First-principles data

ScFe2 (Fd-3m)
functional: r²SCAN
maximum local moment m_max: 2.46 Bohr magnetons
magnetic polarization J: 0.89 T
absolute spin polarisation at the Fermi level: 30 %
energy of the lowest non-ferromagnetic order relative to the ferromagnetic state: 151 meV per magnetic atom
experiment: ScFe2 (P63/mmc): net moment 0.773 μB/atom (at 4 K, from magnetisation isotherms, on a powder)

Fe2LiOF5 (I41md, No. 109)
functional: r2SCAN+U
maximum local moment m_max: 4.05 Bohr magnetons
magnetic polarization J: 0.00 T
energy of the lowest non-ferromagnetic order relative to the ferromagnetic state: -106 meV per magnetic atom

Ti4MnN5 (I4/mmm, No. 139)
functional: r²SCAN
maximum local moment m_max: 3.41 Bohr magnetons
magnetic polarization J: 0.00 T
absolute spin polarisation at the Fermi level: 0.0 %
energy of the lowest non-ferromagnetic order relative to the ferromagnetic state: -75 meV per magnetic atom

MnNbB (Cmcm, No. 63)
functional: r²SCAN
maximum local moment m_max: 3.39 Bohr magnetons
magnetic polarization J: 0.00 T
absolute spin polarisation at the Fermi level: 0.0 %
energy of the lowest non-ferromagnetic order relative to the ferromagnetic state: -55 meV per magnetic atom

Fe4ZnMgO8 (R3m, No. 160)
functional: r²SCAN
maximum local moment m_max: 3.86 Bohr magnetons
magnetic polarization J: 0.79 T
energy of the lowest non-ferromagnetic order relative to the ferromagnetic state: -198 meV per magnetic atom
experiment: Mg0.5Zn0.5Fe2O4 (alloy, Fd-3m): saturation magnetisation 0.35 T (ceramic)

HfFe2MnCo2O8 (C2/m, No. 12)
functional: r2SCAN+U
maximum local moment m_max: 4.20 Bohr magnetons
magnetic polarization J: 0.65 T
energy of the lowest non-ferromagnetic order relative to the ferromagnetic state: -74.8 meV per magnetic atom

KBiFe2O5 (P3)
functional: r2SCAN+U
remark: the magnetic order is undecided
maximum local moment m_max: 4.01 Bohr magnetons
magnetic polarization J: 0.00 T

CeYCSe (R3m)
functional: PBE
maximum local moment m_max: 0.44 Bohr magnetons
magnetic polarization J: 0.08 T
absolute spin polarisation at the Fermi level: 45 %
energy of the lowest non-ferromagnetic order relative to the ferromagnetic state: 1 meV per magnetic atom

LiMnBi (P4/nmm)
functional: r2SCAN+rVV10
maximum local moment m_max: 4.12 Bohr magnetons
magnetic polarization J: 0.00 T
energy of the lowest non-ferromagnetic order relative to the ferromagnetic state: -261 meV per magnetic atom

NbFeCa2O6 (P21/c, No. 14)
functional: r2SCAN+U
maximum local moment m_max: 3.92 Bohr magnetons
magnetic polarization J: 0.00 T
energy of the lowest non-ferromagnetic order relative to the ferromagnetic state: -190 meV per magnetic atom

ReNiBa2O6 (Fm-3m, No. 225)
functional: r²SCAN
remark: the magnetic order is undecided
maximum local moment m_max: 1.70 Bohr magnetons
absolute spin polarisation at the Fermi level: 100 %
experiment: ReNiBa2O6 (six-layer hexagonal, P3m1): ordered moment 1.6 μB (for Ni, along c, neutron powder diffraction)

CrSeBr (I41md, No. 109)
functional: r²SCAN
maximum local moment m_max: 2.98 Bohr magnetons
magnetic polarization J: 0.49 T

MnLiSe2 (P3m1, No. 156)
functional: r2SCAN+rVV10
maximum local moment m_max: 3.90 Bohr magnetons
magnetic polarization J: 0.49 T
absolute spin polarisation at the Fermi level: 100 %
energy of the lowest non-ferromagnetic order relative to the ferromagnetic state: 12 meV per magnetic atom

U2AsP (P2/m, No. 10)
functional: r²SCAN
maximum local moment m_max: 2.38 Bohr magnetons
absolute spin polarisation at the Fermi level: 59 %

NiCsF4 (P4/mmm, No. 123)
functional: r2SCAN+U
maximum local moment m_max: 1.07 Bohr magnetons
absolute spin polarisation at the Fermi level: 0.0 %

Cu2NiCo3S8 (R3m)
functional: r²SCAN
maximum local moment m_max: 0.55 Bohr magnetons
magnetic polarization J: 0.00 T
absolute spin polarisation at the Fermi level: 0.0 %
energy of the lowest non-ferromagnetic order relative to the ferromagnetic state: -7 meV per magnetic atom